FrS2V in C2/c by r2SCAN with spin–orbit coupling => valence-band spin-splitting energy 0.00 meV, linear-in-k valence-band spin-splitting parameter 0.00 eV Å, spin-splitting energy ΔE (CB) 0.00 meV, spin-splitting coefficient α_CB 0.00 eV Å
Zr6Ir7Ga16 in Fm-3m, 193Ir Mössbauer spectrum by DFT-r2SCAN => average isomer shift relative to Ir metal -0.09 mm/s
chalcostibite CuS2Sb, 300 K by r2SCAN+rVV10 => cubic anharmonicity of the forces at classical thermal amplitudes as a percentage of the harmonic term 22, percent 4-phonon contribution to τ⁻¹ of heat-carrying phonons 15, coherences' conductivity κ_C as a percentage of total lattice thermal conductivity 4
N9OP in P21/c by r2SCAN+rVV10 => electron effective mass m* 4.70 m₀
CuO12P2Rb2V2 in P21/c by DFT-r2SCAN => phonon contribution to the Helmholtz free energy (T = 50 K) 80 meV/atom, phonon contribution to the Helmholtz free energy (T = 100 K) 77 meV/atom, phonon contribution to the Helmholtz free energy (T = 200 K) 66 meV/atom, phonon contribution to the Helmholtz free energy (T = 298 K) 47 meV/atom, phonon contribution to the Helmholtz free energy (T = 600 K) -44 meV/atom, phonon contribution to the Helmholtz free energy (T = 1000 K) -216 meV/atom
CaHfV2O8 in I-4m2 by DFT-r2SCAN => n-type DOS effective mass 1.0 m₀, conduction-band effective DOS at 300 K 2.6e+19 cm⁻³, energy separation to the next conduction band 0.63 eV, hole eff. mass 4.7 m₀, hole DOS effective mass 6.9 m₀, valence-band effective DOS at 300 K 4.6e+20 cm⁻³
HoRbSe4 in P4/nbm by r2SCAN+rVV10 shifted to the HSE06 gap (remark: 4f levels left out) => calculated blueshift of the absorption onset from the bandgap 1.21 eV, direct absorption edge (α = 10 μm⁻¹) 2.70 eV, α_direct at λ = 589 nm 0.00 per μm, theoretical maximum power conversion efficiency of a 0.5 μm thick solar cell from direct absorption 6.0 %
DyP5 in P21/m by DFT-r2SCAN => hole eff. mass (12° from a) 0.52 m₀, b-axis hole effective mass 0.68 m₀, hole effective mass at 12 degrees from the direction perpendicular to the ab plane 1.6 m₀
anticotunnite Li2O, lithium-site chromium (3-fold site), on 1 of 32 sublattice sites by DFT-HSE06 => calculated maximum gap around the Fermi energy 3.253 eV, calculated E_gap (HOMO-LUMO) 3.253 eV, net magnetic moment of the simulation cell (spin only) 5 μB, highest spin moment of any atom 3.775 μB [experiment: undoped Li2O (Fm-3m): optical gap = 6.6 eV (optical absorption)]
C2/m TaSb2(10-1) on P212121 Ag2GeO3(010) by r2SCAN+rVV10 (remark: this method failed a lab check: work of separation) => work of interfacial separation 1.12 J/m²
CsO12P4Sm in P21/c by DFT-r2SCAN => hole eff. mass (3° from a) 14 m₀
Sc2S in P4/nmm by DFT-PBEsol => ρ(300 K) 63.7 μΩ cm
NiP4Si3 in I-42m, (001) face, NiSi-terminated, with 2 P beneath, from the bulk band edges by DFT-r2SCAN => E_vac − E_CBM 4.04 eV
melt-quenched amorphous Ge2SeS by r2SCAN+rVV10 (remark: a learned potential made the glass) => specific heat capacity in the harmonic approximation at 500 K 0.379 J/g·K, specific heat capacity in the harmonic approximation at 600 K 0.382 J/g·K
hexagonal O3Pm2 by DFT-r2SCAN => Pm-projected ⟨ω_ph⟩ 146 cm⁻¹, O-projected ⟨ω_ph⟩ 379 cm⁻¹
Sr2LaNbO6 in C2/m by mBJ (remark: doubtful) => electron effective mass m* 1.44 m₀
NaCl-type SYb by r2SCANh => volume per atom 22.3 A^3/atom [experiment: volume = 22.87 Å³/atom (diffraction)]
H3IO in R3m by sX-LDA (remark: doubtful: it relaxed to a cell whose proportions differ from the given one's by over 8%) => calculated bandgap 4.35 eV
Pr(SO4)Cl in P21/c, (010) surface, ending in O (out of SO2) over Cl, SO (out of SO2), O, O, Pr, Pr, O, O and SO2, from the bulk band edges by DFT-HSE06 (remark: 4f levels left out) => surface ionization potential (IP) 9.52 eV
FeCrGeSe4 in P4122 by DFT-r2SCAN => average Bader charge of Fe 0.94 e, average Bader charge of Cr 1.26 e, average Bader charge of Ge 0.90 e, average Bader charge of Se -0.77 e
SrGeO4H2 in I-42d, electrons by r2SCAN with spin–orbit coupling => (S²σ/τ)_max at T = 300 K 2.7 ×10¹⁰ W/(m K² s), (S²σ/τ)_max at T = 600 K 7.5 ×10¹⁰ W/(m K² s), (S²σ/τ)_max at T = 900 K 13 ×10¹⁰ W/(m K² s)
BaRh4Sn6 in I-42m by DFT-r2SCAN => ε_2^inter(0.5 eV) 21, ε_2^inter(0.75 eV) 14, ε_2^inter(1 eV) 13, ε_2^inter(1.25 eV) 12, ε_2^inter(1.5 eV) 18, ε_2^inter(2 eV) 24
MoTeSe on HfSSe by r2SCAN+rVV10 => interlayer binding energy 15.7 meV Å⁻², interlayer spacing 3.48 Å, interfacial dipole -0.0334 eV
LiNbO2 in P63/mmc, Li vacancy, in the growth that favours it most by r2SCAN with HSE06 band edges => formation energy (charge 0, Fermi level at VBM) 0.58 eV, formation energy (charge -1, Fermi level at VBM) 0.63 eV